Simulation summary

Formula	Space group	System	Method	Remark	Result	observed
LT-PtTiGe	-	-	r2SCAN	-	vibrational Helmholtz free energy at 50 K 35 meV per atom; vibrational Helmholtz free energy at 100 K 32 meV per atom; vibrational Helmholtz free energy at 200 K 16 meV per atom; vibrational Helmholtz free energy at 298 K -11 meV per atom; vibrational Helmholtz free energy at 600 K -134 meV per atom; vibrational Helmholtz free energy at 1000 K -358 meV per atom	-
Ca2Ir4SnGe3	P-4m2	-	r2SCAN	-	unscreened intraband plasma energy 3.70 eV; lowest of the three principal unscreened plasma energies 2.19 eV; ħω of the lowest plasmon 18.11 eV; −ε1/ε2 at 633 nm 0.34; solar energy absorption of an opaque layer 42 %; visible light transmittance of a 10 nm film 30 %	-
Cd3Se2S	Cc	vanadium atom occupying a Cd lattice site, site 4a at 0 0.08 0, in the growth that favours it most	r2SCAN+rVV10 with HSE06 band edges	-	formation energy in the +3 charge state with the Fermi level at the valence band maximum 0.40 eV; formation energy in the +2 charge state with the Fermi level at the valence band maximum 0.07 eV; formation energy in the +1 charge state with the Fermi level at the valence band maximum -0.01 eV; formation energy in the 0 charge state with the Fermi level at the valence band maximum 1.47 eV	-
A15 PbV3	-	-	PBEsol	-	formation energy 0.20 eV per atom	-
Co5CrP	P4/mmm	-	r2SCAN with spin–orbit coupling	-	magnetization due to electron spin 0.27 T	-
B1 cadmium monoxide	-	-	PET-OMATPES (a learned potential that was trained on r2SCAN), at its own relaxed structure and not DFT's	-	formation energy -1.23 eV per atom	formation enthalpy = -61 kcal/mol (NaCl structure)
TaZr2Si2	P4/mbm	(201) facet	r2SCAN	-	workfunction 4.20 eV	-
AlTc2Ti3	P-3m1	-	r2SCAN	-	crystal density 6.71 g cm⁻³; E_hull (compound itself excluded from the hull) -23 meV per atom; atomization energy per atom 5.63 eV per atom; Fermi-level density of states 0.58 per eV per atom	-
Zn2CuPdSr	Imm2	-	r2SCAN	-	11 component of the elastic stiffness tensor in Voigt notation 97.3 GPa; 12 component of the elastic stiffness tensor in Voigt notation 40.0 GPa; 13 component of the elastic stiffness tensor in Voigt notation 69.5 GPa; 22 component of the elastic stiffness tensor in Voigt notation 97.0 GPa; 23 component of the elastic stiffness tensor in Voigt notation 66.6 GPa; 33 component of the elastic stiffness tensor in Voigt notation 94.7 GPa	-
distorted 1T-niobium(IV) telluride	-	at 300 K	r2SCAN+rVV10	-	median mean free path of heat-carrying phonons 35 nm; median group velocity of heat-carrying phonons 1.8 km s⁻¹; κ-weighted median phonon relaxation time 20 ps	-
RhNi	C2/m	-	r2SCAN	-	PDOS(EF) of nickel 3d orbitals per eV per atom of Ni 1.15; PDOS(EF) of rhodium 4d orbitals per eV per atom of Rh 1.12	-
PaRb5Se5	C2/m	-	r2SCAN+rVV10	-	average Bader volume of Rb 29.5 Å3; average Bader volume of Pa 21.5 Å3; average Bader volume of Se 43.3 Å3	-
CoAgPO4	P-1	-	r2SCAN+U	-	cv at 298 K 0.476 J/g·K	-
UPdCsS3	Cmcm	-	r2SCAN+rVV10	-	electron mass parallel to the a-axis 2.6 m0; electron effective mass along the c axis 27 m0; electron effective mass along b 41 m0	-
Pt3Hf2	I4/mmm	(101) facet, terminated by Pt over Pt and Hf	r2SCAN	-	workfunction 4.77 eV	-
NiSr2H6	Cmce	-	r2SCAN	-	crystal density 3.95 g cm⁻³; E_hull (compound itself excluded from the hull) -27 meV per atom; atomization energy per atom 3.01 eV per atom	-
Ni2YLaGe4	Amm2	-	r2SCAN	metallic, and in good metals electrons carry most of the heat	bulk modulus divided by modulus of rigidity 2.04; longitudinal sound velocity 4.92 km s⁻¹; transverse sound velocity 2.68 km s⁻¹; average sound velocity 2.99 km s⁻¹; Debye characteristic temperature 337 K; κ_min 0.82 W/(m·K)	-
Co4Mn3V	I4/mmm	-	r2SCAN with spin–orbit coupling	-	orbital magnetic moment of vanadium with spins along c -0.018 μ_B; orbital magnetic moment of cobalt with spins along c 0.040 μ_B; V orbital moment for magnetization along the a axis -0.018 μ_B; Co orbital moment for magnetization along the a axis 0.041 μ_B	-
Y3Ga4Al2	C2/m	-	r2SCAN	-	ε2^inter(3 eV) 15; ε2^inter(5 eV) 8.2	-
BiScNa2S4	P2/m	-	MACE-MPA-0 (machine-learned potential)	-	GH 25.77 GPa; VRH Young's modulus 64.61 GPa; νH 0.254; isotropic aggregate VP 4.458 km s⁻¹; vt (polycrystal) 2.562 km s⁻¹; θD from the mean sound velocity 299.5 K	-
largely disordered BeIr/a-Al2O3 interface, with 7 interfacial O atoms per nm²	-	-	r2SCAN with HSE06 band edges	a learned potential made the glass; doubtful	ΦBp 3.566 eV	-
zinc telluride	-	-	HSE06+D3	-	cell volume per atom 27.6 Å³ per atom	volume = 28.22 Å³/atom (diffraction)
GaScGe	Cmcm	-	PET-OMat-S (machine-learned potential)	-	formation energy -0.52 eV per atom	-
α-arsenic	-	free-standing 2D crystal, 2 layers	r2SCAN+D4	-	surface ionization potential 5.26 eV	-